Calculated properties

In the lab, RbSn2Br5 (I4/mcm) shows an optical gap of 3.2 eV (powder, optical spectroscopy). At the revPBE level, RbSn2Br5 (space group I4/mcm) shows a calculated energy band gap of 2.57 eV. At the r2SCAN+rVV10 level, C16H15N3S2 (space group P-1) shows an electron occupation of the 2p subshell per carbon atom of 2.8, a centroid of the occupied C 2p PDOS (E_VBM = 0) of -5.32 eV, an electron occupation of the 1s subshell per hydrogen atom of 0.7, a centroid of the occupied H 1s PDOS (E_VBM = 0) of -6.38 eV, an electron occupation of the 2p subshell per nitrogen atom of 3.4 and a centroid of the occupied N 2p PDOS (E_VBM = 0) of -5.16 eV. According to r2SCAN+U, AgPuSnCl6 (space group P-31c, #163) has an average Bader volume of Ag of 19.5 Å³, an average Bader volume of Pu of 20.5 Å³, an average Bader volume of Sn of 22.7 Å³ and an average Bader volume of Cl of 32.3 Å³. According to r2SCAN+rVV10 shifted to the HSE06 gap, Tl2HfI2Br4 (space group C2/m, #12) has a n_b(589 nm) of 2.31, a principal refractive index at 589 nm (8° from a) of 2.31 and a refractive index at 589 nm for light polarized nearly perpendicular to the ab plane of 2.33.